[MACE-MPA-0 (machine-learned potential)] MnCoRuSn (space group Pmmm): bulk modulus = 190 GPa
[DFT-r2SCAN] CsYP₄O₁₂ (space group P2₁/c): bulk modulus = 64 GPa
[DFT-r2SCAN] AuBiW2O8 (space group P-1): bulk modulus = 99 GPa
[DFT-r2SCAN] NdFeAl₄ (space group Pmma): bulk modulus = 88 GPa
[DFT-r2SCAN] Y₂Sc₂Si₂N (space group I4/mmm): bulk modulus = 101 GPa
[HISS] ReRhCoSi (space group F-43m): bulk modulus = 247 GPa
[DFT-r2SCAN] Pd₂SbO₆ (space group P4₂/mnm): bulk modulus = 212 GPa
[DFT-HSE06] Hf2NbSn (space group P4/mmm): bulk modulus = 129 GPa
[MACE-MPA-0+D3(BJ) (machine-learned potential)] HfZr₃S₆Se₂ (space group R-3m), cell parameters taken from TiZr₃S₆Se₂: bulk modulus = 56 GPa
[DFT-r2SCAN] Sc2AsTe (space group P63/mmc): bulk modulus = 80 GPa
[DFT-r2SCAN] RbEu₃F₁₀ (space group Fm-3m): bulk modulus = 87 GPa
[DFT-r2SCAN] HfNb₂Mo (space group Immm): bulk modulus = 167 GPa
[DFT-r2SCAN] WMoO4 (space group P-1): bulk modulus = 255 GPa
[PET-OMAD-S (machine-learned potential)] NbPd4 (space group I4/m): bulk modulus = 203 GPa
[DFT-r2SCAN] Cu5Zn (space group C2/m): bulk modulus = 153 GPa
[r2SCAN+rVV10] ZrSbS₄ (space group C2/m): bulk modulus = 35 GPa
[DFT-r2SCAN] Ti₃CuGa₃ (space group C2/m): bulk modulus = 125 GPa
[DFT-PBEsol] Cs₂RbIrO₆ (space group Fm-3m): bulk modulus = 38 GPa
[DFT-r2SCAN] Pt3Al7 (space group Im-3m): bulk modulus = 139 GPa
[DFT-r2SCAN] Mg₂ScSbO₆ (space group R3): bulk modulus = 158 GPa
[DFT-r2SCAN] B2 RhGa: bulk modulus = 211 GPa
[PET-OMat-S (machine-learned potential)] MnFeB (space group P4/nbm), superlattice with 2/2 periodicity: bulk modulus = 171 GPa
[PET-OMat-S (machine-learned potential)] Ag₂In₂S₃Te (space group C2): bulk modulus = 46 GPa
[DFT-r2SCAN] CuAg₃Au₄ (space group I4/mmm): bulk modulus = 133 GPa
[DFT-r2SCAN] YMn₃Si₂ (space group C2/m): bulk modulus = 79 GPa
[DFT-r2SCAN] CaCo₁₂B₆ (space group R-3m): bulk modulus = 206 GPa
[r2SCAN+rVV10] In₄Sb₃Se (space group I-42m): bulk modulus = 42 GPa
[DFT-r2SCAN] Zr₃RhAl₃Si₂ (space group P-62m): bulk modulus = 146 GPa
[r2SCAN+U] FeF₃ (space group C2): bulk modulus = 23 GPa; vs lab value: FeF3 (R-3c): bulk modulus = 14 GPa (time-of-flight neutron powder diffraction to 8.28 GPa)
[DFT-r2SCAN] Mg4Ag3Al (space group P4/mmm): bulk modulus = 66 GPa
[DFT-r2SCAN] Y3InO (space group C2/c): bulk modulus = 66 GPa
[r2SCAN+rVV10] Mn3(PO4)2 (space group P21/c): bulk modulus = 91 GPa